First-principles data

DFT-r2SCAN gives GaNSiY4 (Cmcm) an EFG tensor eigenvalue V_zz for N of 3.97 ×10²¹ V/m², an EFG asymmetry (N) of 0.00, a size of the N NMR quadrupolar coupling C_Q of 1.96 MHz and a maximum nitrogen nuclear quadrupole resonance (NQR) frequency of 1.47 MHz.
DFT-r2SCAN predicts that Y5Al2Ge (yttrium aluminum germanide) (I4/mcm) has a density ρ of 4.54 g/cm3.
As measured, Cr2N (P-31m) has a bulk modulus of 275 GPa (powder, synchrotron X-ray diffraction in a diamond anvil cell). As measured, Cr2N (hexagonal, P-31m) has a Young's modulus of 313.8 GPa and a density of 6.51 g/cm³ (theoretical). DFT-r2SCAN predicts that Cr2N (P2/c) has a shear modulus G of 108 GPa, an elastic modulus of 262 GPa, a Poisson ratio of 0.21, a density ρ of 6.10 g/cm3, a bulk modulus (K) of 150 GPa and a universal anisotropic index of 0.66.
HSE03 predicts that WN (tungsten nitride) (P6_3mc) has a calculated VBM–CBM gap of 0.00 eV.
PET-OMAD-S (machine-learned potential) gives TaNb2VN4 (tantalum niobium vanadium nitride) (Pmm2) an arithmetic mean of the Voigt and Reuss shear moduli of 203.9 GPa, a VRH Young's modulus of 500.0 GPa, a Poisson's ratio (Hill) of 0.226, a polycrystalline P-wave velocity of 7.704 km/s, a transverse acoustic velocity v_T in polycrystalline form of 4.584 km/s and an elastic Debye temperature θ_D of 698.3 K.
r2SCAN with HSE06 band edges gives a Ba antisite on the Na site in NaBa3TaO6 (sodium barium tantalum oxide) (R-3c) (in the growth that favours it most) an energy of formation for net charge -1 with the electron chemical potential at the VBM of 6.02 eV.
r2SCAN+U gives MgMnCm2O6 (P2_1/c) a size of the Mn NMR quadrupolar coupling C_Q of 5.54 MHz and a maximum manganese nuclear quadrupole resonance (NQR) frequency of 1.60 MHz.
HSEsol predicts that ordered Si0.5Ge0.5O2 (I-4) (+5.4% shear strain between [100] and [001]) has a calculated smallest direct gap of 6.744 eV.
r2SCAN+rVV10 gives ScPd3(110) deposited on MgAl2O4(110) a shortest nearest-neighbour distance across the interface of 1.99 Å.
DFT-r2SCAN gives La4W3N10 (I4/mmm) an interband ε_2 averaged over 800–2500 nm of 10.
DFT-r2SCAN predicts that ScTiB3 (Cmcm) has an EFG tensor eigenvalue V_zz for Sc of 1.24 ×10²¹ V/m², an EFG asymmetry (Sc) of 0.14, a size of the Sc NMR quadrupolar coupling C_Q of 6.58 MHz, a maximum scandium nuclear quadrupole resonance (NQR) frequency of 1.41 MHz, an EFG tensor eigenvalue V_zz for Ti of 2.23 ×10²¹ V/m² and an EFG asymmetry (Ti) of 0.04.
DFT (LDA) predicts that CoSe (cobalt selenide) (R-3m) has a near-Fermi-level density of states (DOS, window half-width ≈ 0.2 eV) of 0.979 states/eV per atom and a ⟨v_F⟩ of 2.999 10⁵ m/s.
r2SCAN shifted to the HSE06 gap predicts that CuEr3GeS7 (P6_3) has a n_⊥c (λ = 589 nm) of 2.77 and a c-axis refractive index at 589 nm of 2.72.
PET-OMAD-S (machine-learned potential) predicts that Ag5Cu3 (P4/mmm) has an incompressibility of 127 GPa.
r2SCAN+rVV10 gives the (110) facet of La2CuN3 (lanthanum copper nitride) (Immm) a WF of 3.81 eV.
DFT-r2SCAN gives PSe3Si2Y6 (C2/m) a plasma frequency of 3.13 eV, a root-mean-square Fermi velocity of 7.08 ×10⁵ m/s, a product of electrical resistivity ρ and carrier mean free path λ of 36.6 ×10⁻¹⁶ Ω m², a smallest intraband plasma frequency of 2.66 eV, a max. plasma freq. of 3.46 eV and a ρ_0λ along the best axis of 31.0 ×10⁻¹⁶ Ω m².
r2SCAN+rVV10 with HSE06 band edges predicts that Cr substituting for Mg in intermetallic BaMg5Bi4 (P-3m1) (site 2d at 1/3 2/3 0.2, in the growth that favours it most) has a formation energy with the Fermi level at midgap of 1.18 eV.
DFT-r2SCAN gives Sc2YAlN4 (scandium yttrium aluminum nitride) (P3m1) (on the lattice of Sc2InAlN4) a lowest optical-branch frequency at the BZ center (negative for an imaginary mode) of 87.07 cm^-1, a direction-averaged optical dielectric constant of 5.854, a directionally averaged long-wavelength refractive index of 2.420 and a double refraction (n_e − n_o) of -0.040.
DFT-r2SCAN gives intermetallic WRuPd (Cmcm) an unscreened free-carrier plasma energy ħω_p of 4.44 eV, a minimum Drude plasma frequency over polarization directions of 2.89 eV, a lowest plasmon energy of 10.53 eV, a percentage of solar radiation absorbed by an opaque slab of 36 %, a visible light transmission (VLT) through a 10 nm film of 12 % and an energy width ΔE of the hyperbolic window of 0.00 eV.
PET-MAD-S 1.6 (machine-learned potential) gives Al2Bi2GaP (Imm2) an incompressibility of 51 GPa.
r2SCAN+rVV10 predicts that Sr2Ca2Bi2O (I4/mmm) has a Pugh ratio (K/G) of 1.42, a longitudinal sound velocity of 3.98 km/s, a transverse sound velocity of 2.40 km/s, an average speed of sound of 2.66 km/s, a Θ_D of 260 K and a minimum lattice contribution to the thermal conductivity of 0.53 W m-1 K-1.
In experiments on BiCuTe2 (phase not stated), the formation enthalpy is -61.3 kJ/mol, or -0.159 eV/atom (298 K, EMF). r2SCAN+rVV10 predicts that BiCuTe2 (bismuth copper telluride) (P3m1) has a formation energy per atom of -0.15 eV atom⁻¹.
HSE06 + SOC gives SrBiO3 (strontium bismuth oxide) (C2/c) a σ/τ (undoped, best-conducting axis, 900 K) of 0.0063 ×10¹⁸ per Ω m s, an undoped σ/τ along the second-best conducting axis at 900 K of 0.0048 ×10¹⁸ per Ω m s and an undoped electrical conductivity normalised by relaxation time τ (third principal axis, 900 K) of 0.0045 ×10¹⁸ per Ω m s.
r2SCAN+rVV10 predicts that CsAuSn15Te15 (P1) has a V/N of 32.3 Å³/atom.
DFT-r2SCAN predicts that NpPt5Si (neptunium platinum silicide) (P4/mmm) has an EFG asymmetry (Si) of 0.00.
DFT-r2SCAN predicts that Ti3C2 (titanium carbide) (Fddd) has a Re(ε) at 633 nm of 2.4 and an ε″(633 nm) of 15.
DFT-r2SCAN predicts that RuPdP (ruthenium palladium phosphide) (F-43m) has a lattice constant a of 5.558 Å, a density ρ of 9.226 g/cm3 and a nearest-neighbor distance averaged over all atoms of 2.407 Å.
DFT-r2SCAN predicts that Y3ZrN4 (yttrium zirconium nitride) (Pm-3m) has a formation energy per atom of -1.93 eV atom⁻¹.
DFT-r2SCAN predicts that Cu2RuO4 (copper ruthenium oxide) (P4_1) has a net magnetization of 0.00 μ_B/atom.
HSE06 + SOC gives holes in ordered AgIn0.5Ga0.5S2 (I-4) a peak relaxation-time-normalized power factor at 300 K of 13 ×10¹⁰ W/(m K² s), a peak relaxation-time-normalized power factor at 600 K of 35 ×10¹⁰ W/(m K² s) and a peak relaxation-time-normalized power factor at 900 K of 50 ×10¹⁰ W/(m K² s).
DFT (LDA) predicts that an atomically thin sheet of ClOSc (Pmmn) (1 layer) has a cleavage energy E_cl of 0.16 J/m².
rev-vdW-DF2 predicts that ordered BiSeI0.5Cl0.5 (Cm) (remark: doubtful: it includes the strain energy of another functional's geometry) has a mixing enthalpy with respect to P63mc BiSeI and P63mc BiSeCl of 7.311 meV/atom.